Computed values

When Rb2SrPuO4 [P2/m] is calculated with r²SCAN+U, the net spin moment is 0.00 μB per atom.
When NaAuHfO₃ [P1̄, no. 2] is calculated with r²SCAN, the net spin moment is 0.00 μB per atom.
We ran r²SCAN on TiSTe [P6̄m2, no. 187] (external pressure of 4.5 GPa) and found that its net spin moment is 0.03 μB per atom.
When Ni₃Fe [Pmmn, no. 59] (under biaxial strain of -3% in the (001) plane) is calculated with GGA-PBEsol, the net spin moment is 1.11 μB per atom. In the lab, unstrained Fe0.25Ni0.75 (Pm-3m) shows a saturation moment per atom of 1.22 μB (single crystal, 300 K, atomically ordered, volume magnetization).
When MnCo2Ge [Fm-3m] (+3% biaxial strain in the (001) plane) is calculated with PBEsol+SOC, the net spin moment is 1.25 μB per atom. Measurements on unstrained MnCo2Ge (Fm-3m) find a saturation moment per atom of 1.232 μB.
When delafossite CuFeO₂ [R3̄m, no. 166] is calculated with SCAN, the net spin moment is 1.25 μB per atom. Measurements on it find a saturation moment per atom of 1.25 μB (delafossite, rhombohedral, powder, in a saturating field, 8 K, pulsed-field magnetization).
When YSe₂F [Imma, no. 74] is calculated with r²SCAN+rVV10, the net spin moment is 0.00 μB per atom.
We ran r²SCAN on alpha-NbO(PO₄) and found that its net spin moment is 0.00 μB per atom.
We ran r²SCAN on Fe₂IrPd [P4/mmm, no. 123] and found that its net spin moment is 0.00 μB per atom.
We ran r²SCAN+U on Rb₂VO(P₂O₇) [P2₁2₁2₁, no. 19] and found that its net spin moment is 0.08 μB per atom.
When CsYNiCl₆ [P312, no. 149] is calculated with r²SCAN+U+rVV10, the net spin moment is 0.22 μB per atom.
We ran HSEsol on cubic double perovskite Sr₂NiWO₆ and found that its net spin moment is 0.20 μB per atom.